DFT (r2SCAN) predicts that trigonal LiBaPt2Sn2 in P-3m1 has an electrons per atom (filled shells, Ba 5p) of 6.0, a band centre from the Fermi level (filled shells, Ba 5p) of -13.70 eV, an electrons per atom (filled shells, Pt 5d) of 9.2, a band centre from the Fermi level (filled shells, Pt 5d) of -3.20 eV, an electrons per atom (filled shells, Sn 5s) of 1.5 and a band centre from the Fermi level (filled shells, Sn 5s) of -7.59 eV. r²SCAN+rVV10 predicts that orthorhombic BaBi2Te4 in Pnma (elements: metals) has an energy of the cheapest swap of two unlike atoms of 1.12 eV. HSE06+SOC gives ZnPt3O6 in Cmmm a undoped conductivity over relaxation time (600 K) of 0.00034 ×10¹⁸ per Ω m s and a undoped conductivity over relaxation time (900 K) of 0.023 ×10¹⁸ per Ω m s. DFT (r2SCAN) predicts that spinel zinc indate has a static dielectric constant of 10.5. PET-OMat-S+D3(BJ) (machine-learned potential) gives rhombohedral ordered In0.2Ga0.8P0.2As0.8 in R3m (2 GPa) a lowest optical phonon at the zone centre (negative if imaginary) of 30.03 cm⁻¹. PET-OMat-S (machine-learned potential) predicts that orthorhombic cobalt arsenide sulfide in Pmn21 has a formation energy of -0.44 eV/atom. r²SCAN+rVV10 with HSE06 band edges gives antisite tellurium on the selenium sublattice (TeSe) in tetragonal ordered ZnTe0.5Se0.5 in I-42d (optimal growth conditions for forming the defect) a formation energy with Fermi level in mid gap of 0.08 eV. r²SCAN+SOC predicts that MnNiIr2 in P4/mmm has an orbital moments (spins along c, Mn) of 0.055 μB, an orbital moments (spins along c, Ni) of 0.010 μB, an orbital moments (spins along a, Mn) of 0.089 μB and an orbital moments (spins along a, Ni) of 0.024 μB. r²SCAN+rVV10 shifted to the HSE06 gap predicts that tetragonal ordered Mg0.25Cd0.5Zn0.25Se in I-4 has a refractive index at 589 nm (across c) of 2.59 and a refractive index at 589 nm (along c) of 2.57. DFT (r2SCAN) predicts that orthorhombic HfCo5B2 in Immm has a field gradient Vzz (Hf) of -8.38 ×10²¹ V/m², a field gradient's asymmetry (Hf) of 0.34, a quadrupole coupling size (Hf) of 683 MHz, a highest NQR line (Hf) of 145 MHz, a field gradient Vzz (B) of 0.49 ×10²¹ V/m² and a field gradient's asymmetry (B) of 0.11. r²SCAN+rVV10 gives the (111) facet of beta-stannous selenide (SnSe termination above SnSe) a surface energy of 0.32 J/m2. DFT-PBEsol gives tetragonal lanthanum orthovanadate in P4/nbm (1.5 GPa) (remark: without LO-TO splitting) a highest zone-center phonon frequency of 811 cm-1. When LaVO4 (monazite, P21/c) at ambient pressure is measured, the highest zone-centre phonon is 881 cm⁻¹ (infrared). r²SCAN+rVV10 predicts that orthorhombic HfSi(110) with a hexagonal Sm(0001) overlayer has a work of separation of 2.52 J/m², a shortest distance across of 2.80 Å and a contact potential of -0.406 eV. DFT (r2SCAN) predicts that CuPdF6 in R-3 has a mean Bader basin volume (Cu) of 8.1 Å³, a mean Bader basin volume (Pd) of 10.6 Å³ and a mean Bader basin volume (F) of 12.7 Å³. DFT (r2SCAN) predicts that orthorhombic Ta2NiPd6 in Fmmm has a calculated band gap with spin-orbit coupling of 0.00 eV. r²SCAN+SOC gives trigonal AcGaWO6 in P312 a r2SCAN gap with the coupling of 2.96 eV.